Calculated properties

Formula; Space group; Case; Functional; Remark; Result; lab value
BiGaF6; R-3, #148; +1% equibiaxial strain in (11-20); HSE06+BSE; -; "binding energy of the lowest Q = 0 exciton 1.309 eV; E_X (lowest bright state) 5.332 eV; real part of the complex refractive index at 589 nm with excitonic effects 1.694"; -
AlHF2; C2/c, #15; -; G0W0+BSE; -; "binding energy of the lowest Q = 0 exciton 1.225 eV; E_X (lowest bright state) 8.339 eV; real part of the complex refractive index at 589 nm with excitonic effects 1.489"; -
beta-beryllia; -; -; HSE06+BSE; -; "binding energy of the lowest Q = 0 exciton 0.754 eV; E_X (lowest bright state) 8.543 eV; real part of the complex refractive index at 589 nm with excitonic effects 1.741"; "BeO (P63mc): refractive index = 1.724 (at 589 nm); BeO (wurtzite, P63mc): exciton binding energy = 175 meV"
calcium hexafluoroplumbate; R-3, #148; -; HSE06+BSE; -; "binding energy of the lowest Q = 0 exciton 3.102 eV; E_X (lowest bright state) 3.446 eV; real part of the complex refractive index at 589 nm with excitonic effects 1.564"; -
α-tetrafluoromethane; -; at 1 GPa; HSE06+BSE; -; "binding energy of the lowest Q = 0 exciton 3.380 eV; E_X (lowest bright state) 9.763 eV; real part of the complex refractive index at 589 nm with excitonic effects 1.364"; -
AsOF; Cc, #9; at 8 GPa; HSE06+BSE; -; "binding energy of the lowest Q = 0 exciton 0.585 eV; E_X (lowest bright state) 4.706 eV; real part of the complex refractive index at 589 nm with excitonic effects 2.118"; -
sodium yttrium oxide; R-3m, #166; -; HSE06+BSE; -; "binding energy of the lowest Q = 0 exciton 0.825 eV; E_X (lowest bright state) 5.266 eV; real part of the complex refractive index at 589 nm with excitonic effects 1.963"; -
LaAsO3; R3m; -; HSE06+BSE; doubtful; "binding energy of the lowest Q = 0 exciton 1.086 eV; E_X (lowest bright state) 4.422 eV; real part of the complex refractive index at 589 nm with excitonic effects 2.020"; -
lithium indium sulfide; P3m1, #156; -; HSE06+BSE; -; "binding energy of the lowest Q = 0 exciton 0.480 eV; real part of the complex refractive index at 589 nm with excitonic effects 2.600"; LiInS2 (Pna21): refractive index = 2.1645 (at 1064 nm, middle principal value, 293 K)
RbSr2TaO5; Immm, #71; -; G0W0+BSE; -; "binding energy of the lowest Q = 0 exciton 1.065 eV; E_X (lowest bright state) 5.127 eV; real part of the complex refractive index at 589 nm with excitonic effects 1.982"; -
molybdenum ditelluride; P63mc, #186; 2D sheet, 2L; HSE06+BSE; -; "binding energy of the lowest Q = 0 exciton 0.278 eV; E_X (lowest bright state) 1.215 eV"; -
RbC2N2Br; C2/m; -2.25% biaxial strain in the (001) plane; G0W0+BSE; -; "binding energy of the lowest Q = 0 exciton 3.015 eV; E_X (lowest bright state) 6.315 eV; real part of the complex refractive index at 589 nm with excitonic effects 1.568"; -
barium hexafluorogermanate; R-3m, #166; using the BaSiF6 cell parameters; HSE06+BSE; -; "binding energy of the lowest Q = 0 exciton 2.217 eV; E_X (lowest bright state) 7.362 eV; real part of the complex refractive index at 589 nm with excitonic effects 1.581"; -
Rb2HfCl4Br2; I4/mmm, #139; -; HSE06+BSE; -; "binding energy of the lowest Q = 0 exciton 1.676 eV; E_X (lowest bright state) 3.533 eV; real part of the complex refractive index at 589 nm with excitonic effects 1.906"; -
CCl3F3Ge; C2/m, #12; -; G0W0+BSE; -; "binding energy of the lowest Q = 0 exciton 2.879 eV; E_X (lowest bright state) 6.220 eV; real part of the complex refractive index at 589 nm with excitonic effects 1.538"; -
BN; Fmm2; +1.5% shear strain between [100] and [010]; G0W0+BSE; -; "binding energy of the lowest Q = 0 exciton 0.734 eV; E_X (lowest bright state) 5.849 eV; real part of the complex refractive index at 589 nm with excitonic effects 2.088"; "unstrained BN (cubic, F-43m): refractive index = 2.12; unstrained BN (hBN, P63/mmc): exciton binding energy = 149 meV (single crystal, optical absorption and cathodoluminescence)"
trirutile magnesium tantalate; -; -4.5% equibiaxial strain in (001); HSE06+BSE; -; "binding energy of the lowest Q = 0 exciton 0.475 eV; real part of the complex refractive index at 589 nm with excitonic effects 2.325"; unstrained MgTa2O6 (P42/mnm): refractive index = 2.07 (in the basal plane, direct focusing in a polarizing microscope)
Tl2ZnF4; I4/mmm, #139; +1% equibiaxial strain in (001); HSE06+BSE; -; "binding energy of the lowest Q = 0 exciton 0.608 eV; optical absorption threshold at 10 per micron 4.315 eV; R(589 nm) 11.69 %; refractive index at 589 nm 2.039"; -
CaZrCl6; Fm-3m; -; G0W0+BSE; -; "binding energy of the lowest Q = 0 exciton 1.971 eV; E_X (lowest bright state) 5.295 eV; real part of the complex refractive index at 589 nm with excitonic effects 1.695"; -
CdTeMoO6; P21212, #18; -; G0W0+BSE; -; "binding energy of the lowest Q = 0 exciton 0.922 eV; E_X (lowest bright state) 3.969 eV; real part of the complex refractive index at 589 nm with excitonic effects 2.225"; -
hafnium titanate; P21/m, #11; -; HSE06+BSE; -; "binding energy of the lowest Q = 0 exciton 0.585 eV; E_X (lowest bright state) 3.928 eV; real part of the complex refractive index at 589 nm with excitonic effects 2.450"; HfTiO4 (orthorhombic, Pbcn): refractive index = 2.08 (film, at 550 nm, as deposited, XPS Hf:Ti 0.48:0.52)
YLuPAsO8; I-4m2, #119; using the YLuVAsO8 cell parameters; HSE06+BSE; doubtful; "binding energy of the lowest Q = 0 exciton 0.850 eV; real part of the complex refractive index at 589 nm with excitonic effects 1.872"; -
KYLuF7; Amm2, #38; -; HSE06+BSE; doubtful; "binding energy of the lowest Q = 0 exciton 3.859 eV; E_X (lowest bright state) 5.324 eV; real part of the complex refractive index at 589 nm with excitonic effects 1.528"; -
β-cristobalite silicon dioxide; I-42d, #122; +4.5% (110) biaxial strain, out-of-plane dimension fixed; G0W0+BSE; -; "binding energy of the lowest Q = 0 exciton 1.418 eV; real part of the complex refractive index at 589 nm with excitonic effects 1.477"; "unstrained SiO2 (amorphous): refractive index = 1.46 (infrared); unstrained SiO2 (α-quartz, P3121): exciton binding energy = 0.6 eV (single crystal, approximate, absorption edge minus first exciton peak)"
AgBC4P2N2; Cmm2; -; HSE06+BSE; -; "binding energy of the lowest Q = 0 exciton 1.955 eV; E_X (lowest bright state) 2.647 eV"; -
rock salt quicklime; Fm-3m, #225; +2.4% [110] uniaxial strain; HSE06+BSE; -; "binding energy of the lowest Q = 0 exciton 0.477 eV; E_X (lowest bright state) 5.116 eV; real part of the complex refractive index at 589 nm with excitonic effects 2.019"; unstrained CaO (Fm-3m): refractive index = 1.837 (at 600 nm)
C10H6B2F4N4; C2/m, #12; -; HSE06+BSE; -; "binding energy of the lowest Q = 0 exciton 1.539 eV; E_X (lowest bright state) 3.492 eV; real part of the complex refractive index at 589 nm with excitonic effects 1.806"; -
SiH2F2; C2/c, #15; -; G0W0+BSE; -; "binding energy of the lowest Q = 0 exciton 2.535 eV; E_X (lowest bright state) 9.072 eV; real part of the complex refractive index at 589 nm with excitonic effects 1.440"; -
montroydite (mercury(II) oxide); -; +2% (001) biaxial strain, out-of-plane dimension fixed; G0W0+BSE; -; binding energy of the lowest Q = 0 exciton 0.580 eV; -
M'-yttrium tantalate; P2/c, #13; shear strain of +1.2% between the [010] and [001] directions; HSE06+BSE; -; "binding energy of the lowest Q = 0 exciton 1.107 eV; E_X (lowest bright state) 5.497 eV; real part of the complex refractive index at 589 nm with excitonic effects 2.183"; -
MgVO3; Cmcm; -3% uniaxial strain along [001]; HSE06+BSE; -; "binding energy of the lowest Q = 0 exciton 3.307 eV; E_X (lowest bright state) 2.929 eV"; -
lithium orthothiophosphate; I-42m, #121; -; HSE06+BSE; -; "binding energy of the lowest Q = 0 exciton 0.705 eV; real part of the complex refractive index at 589 nm with excitonic effects 2.294"; -